First-principles data

Formula	Space group	System	Method	Remark	Magnetization M [μ_B/atom]	observed
Co₁₁PbSi₄	Pm-3m, #221	-	DFT (PBEsol)	-	0.75	-
VFeCoSi	F-43m	on the lattice of VFeCoGa	DFT (PBEsol)	-	0.48	VFeCoSi (alloy, Fm-3m): saturation moment per atom = 0.525 μB (film, 10 K, saturation magnetisation)
Ir₅Sn₇	I4mm, #107	-	DFT (r2SCAN)	-	0.00	-
BaOsF₆(11-20) surface	R-3, #148	7.5 Å thick	DFT (PBEsol)	-	0.25	-
hexagonal YMnO₃	P6₃cm, #185	-	DFT (PBEsol)	the magnetic order is undecided	0.00	YMnO3 (hexagonal, P63cm): saturation moment per atom = 0.04 μB (in a saturating field, average per Mn over oxygen-deficient strained film on Al2O3 with coexisting ferromagnetic and antiferromagnetic regions, SQUID magnetometry)
MgNi2O4	I41/a	-	r²SCAN+U	-	0.29	-
Y₂PtP₂S	P1, #1	-	r²SCAN+rVV10	the magnetic order is undecided	0.03	-
FeGe₂O₄	Imma, #74	-	r²SCAN+U	-	0.00	-
ScSbS₃	Pnma, #62	-	DFT (r2SCAN)	-	0.00	-
NpB₆	P4/mmm, #123	-	DFT (r2SCAN)	-	0.00	-
CoPt₉Zn₂	P4/mmm, #123	-	DFT (r2SCAN)	-	0.00	-
In₂Rh₂O₇	Fd-3m, #227	-	DFT (r2SCAN)	-	0.18	-
cubic perovskite SrFeO₃	Pm-3m, #221	-	r²SCAN+SOC	-	0.79	saturation moment per atom = 0.7 μB (in a saturating field, 4 K, pulsed-field magnetization along [111])
Li₃Gd(BO₃)₂	P2₁/c, #14	-	DFT (r2SCAN)	-	0.00	-
Tl₉InTe₆	I4/m, #87	-	r²SCAN+rVV10	-	0.00	-
Sc₄PtTe	P2₁/m, #11	-	DFT (r2SCAN)	the magnetic order is undecided	0.07	-